crystal; symmetry; case; lab value; functional; remark; result
orthorhombic tin selenide; Pnma, orthorhombic; -; -; strained cells' levels (r²SCAN, without spin-orbit coupling); -; deformation potential constant E1 for electrons 4.4 eV
Mo2C/Si(110) contact; -; -; -; r2SCAN; -; interface energy per unit area 1.05 J m-2
monoclinic Fe2VBr8; C2/m, monoclinic; -; -; r²SCAN+U+rVV10 shifted to the HSE06 gap; -; "theoretical absorption onset energy minus bandgap 0.30 eV; E_onset (direct absorption, α = 10/μm) 2.32 eV; direct absorption coefficient at 589 nm 0.081 per μm; theoretical maximum power conversion efficiency of a 0.5 μm thick solar cell from direct absorption 14.0 %"
tetragonal Y2ScSi2; P4/mbm, tetragonal; -; -; r2SCAN; -; "mass density 4.15 g/cm3; energy relative to competing phases -2 meV per atom; cohesive energy 5.16 eV atom⁻¹; density of states at the Fermi energy 0.84 per eV per atom"
Cs2Li4BiAs; Pmm2; -; -; r²SCAN+rVV10; -; "hole mass along the a-axis 0.17 mₑ; mh* (∥ b) 0.87 mₑ; hole effective mass along the c axis 14 mₑ"
orthorhombic PbZn3Se2Te2; Amm2, orthorhombic; -; -; LDA; -; hole effective mass (harmonic mean over directions) 0.488 mₑ
Cs4SnGe3Cl12; Im-3m; -; -; r²SCAN+rVV10; -; "me* (DOS) 0.93 mₑ; NC (300 K) 2.3e+19 per cm³; energy of the next conduction band above the lowest one 0.00 eV; effective mass of holes 0.088 mₑ; m*_DOS,h 0.081 mₑ; Nv at room temperature 5.8e+17 per cm³"
trigonal CrMoN2; P-3m1, trigonal; -; -; r2SCAN; -; theoretical band gap 0.00 eV
monoclinic La2NiAlO6; C2/m, monoclinic; -; -; r²SCAN+U; -; "E above hull 41 meV per atom; mass density 6.80 g/cm3"
orthorhombic MnAu5; Cmmm, orthorhombic; -; -; r2SCAN; -; "elastic modulus c44 35.9 GPa; elastic modulus c55 32.2 GPa; elastic modulus c66 25.1 GPa"
tetragonal HfNb2Ru3; P4/mmm, tetragonal; -; -; PET-OMat-S (machine-learned potential); -; wavenumber of the lowest-lying optical phonon at the Brillouin zone centre (negative if imaginary) 77.49 cm^-1
rhombohedral Cu3GeTa3O11; R-3c, rhombohedral; -; -; r²SCAN+U; -; "mass density 8.14 g/cm3; energy relative to competing phases 19 meV per atom"
tetragonal Ta3Nb6H5O7; P4/mmm, tetragonal; -; -; r2SCAN; -; bulk elastic modulus 244 GPa
monoclinic C6H4ClIO2S; P21/c, monoclinic; -; -; r²SCAN+rVV10; -; "n(S 3p) per atom summed over filled states 1.6; S 3p-band center vs. VBM (occupied states) -7.21 eV; n(I 5p) per atom summed over filled states 4.9; I 5p-band center vs. VBM (occupied states) -1.16 eV; n(Cl 3p) per atom summed over filled states 5.2; Cl 3p-band center vs. VBM (occupied states) -2.86 eV"
orthorhombic magnesium silicon nitride; Pna21, orthorhombic; 6 GPa; MgSiN2 (Pna21): smallest direct gap = 6.35 eV (film, optical transmittance); MN15; -; "theoretical Eg^dir 8.041 eV; median energy of optical transitions 12.88 eV"
monoclinic RbMgScTe3; P21/m, monoclinic; -; -; r²SCAN+rVV10; -; "distance between the nearest magnesium and tellurium atoms 2.71 Å; distance between the nearest scandium and tellurium atoms 2.86 Å; distance between the nearest rubidium and tellurium atoms 3.61 Å"
tetragonal Ti2CoGa2; I41/amd, tetragonal; -; -; r2SCAN; -; "mean Bader effective charge QB of Ti 1.24 e; mean Bader effective charge QB of Co -1.13 e; mean Bader effective charge QB of Ga -0.68 e"
orthorhombic Co2Cu3Pd3; Pmmm, orthorhombic; 1/1 superlattice; -; HSE06; doubtful: it relaxed to a cell whose proportions differ from the given one's by over 8%; ΔEf -0.23 eV atom⁻¹
α-manganese sulfate; -; -; Curie-Weiss temperature = -24 K (Curie-Weiss fit to paramagnetic susceptibility); r²SCAN+U; -; Weiss temperature -24 K
Si0.125Ge0.875/In0.1875Al0.625Ga0.1875As heterojunction, coherently strained to (110)-oriented Ge; -; -; -; HSE06+SOC; -; "Ev(first layer) - Ev(second layer) 0.760 eV; theoretical energy gap of the first layer 0.767 eV; theoretical energy gap of the second layer 1.74 eV"
orthorhombic Ba2Au3Ga; Fmmm, orthorhombic; -; -; r2SCAN; -; "imaginary part of the interband dielectric function at 3 eV 3.8; imaginary part of the interband dielectric function at 5 eV 6.0"
cubic Li2MgGa; F-43m, cubic; -; -; r2SCAN; -; atomic volume 17.1 Å3/atom
Ir/CdS(000-1) contact; -; -; -; r²SCAN with HSE06 band edges; "this method failed a lab check: a barrier's change between two contacts on one III–V crystal; this method failed a lab check: a barrier's change between two nitrides or other such compounds on Si or Ge"; "n-type Schottky barrier height 0.46 eV; p-type Schottky barrier height 1.70 eV"
rhombohedral Ba2NCl; R-3m, rhombohedral; electron transport; -; HSE06+SOC; -; "thermopower S with 1e+18 carriers/cm³ at 900 K -671 μV K⁻¹; thermopower S with 1e+19 carriers/cm³ at 900 K -473 μV K⁻¹; thermopower S with 1e+20 carriers/cm³ at 900 K -278 μV K⁻¹; thermopower S with 1e+21 carriers/cm³ at 900 K -109 μV K⁻¹"